First-principles data

* C30H22Fe2N4O4 (P-1, no. 2): r²SCAN+rVV10 field gradient Vzz (Fe) 11.6 ×10²¹ V/m², field gradient's asymmetry (Fe) 0.08
* Al2In4AsSb5 (P3m1, no. 156), (0001)-plane biaxial strain: +2%: r²SCAN+D3(BJ) energy relative to the unstrained cell 8.009 meV/atom, mean in-plane stress, positive in tension 1.968 GPa
* SrS3 (P-421m), As on S's site, site 2c at 0 0.5 0.19: HSE transition level above valence band (+1/0) 0.46 eV, transition level below conduction band (+1/0) 2.13 eV, transition level above valence band (0/-1) 1.29 eV, transition level below conduction band (0/-1) 1.30 eV
* Mn2FeV3(PO4)6 (P1): r²SCAN+U net magnetic moment 0.00 μB per atom
* In6MgBr8 (R-3, no. 148): r²SCAN+rVV10 quadrupole coupling size (In) 79.5 MHz, highest NQR line (In) 13.0 MHz
* ZnY3Si3 (Imm2, no. 44): r²SCAN volume 20.9 Å³ per atom
* PuCu2Bi2O4S2 (I4/mmm, no. 139): r²SCAN volume 15.4 Å³ per atom
* Hg3CdS4 (R3m, no. 160), +2.4% axial strain in the [1-100] direction: TPSS computed band gap 0.00 eV
* TiSe2 (Pbcn, no. 60): r²SCAN volume 22.1 Å³ per atom [lab value: TiSe2 (P-3m1): volume 21.60 Å³/atom (diffraction)]
* InPt2Ba (R-3m, no. 166): r²SCAN states at Fermi level with spin-orbit coupling 0.41 per eV per atom
* Y2ScCu4Ge4 (Immm): r²SCAN colour CIELAB (L*) 74, colour CIELAB (a*) 3, colour CIELAB (b*) -1, colour CIELAB (C*) 3
* AmK5O6 (C2/m, no. 12): r²SCAN shifted to the HSE06 gap refractive index at long wavelengths 1.89, electronic permittivity 3.57, refractive index at 589 nm 2.10, birefringence at long wavelengths 0.029, birefringence at 589 nm 0.136, onset of direct absorption at 1 per μm 2.12 eV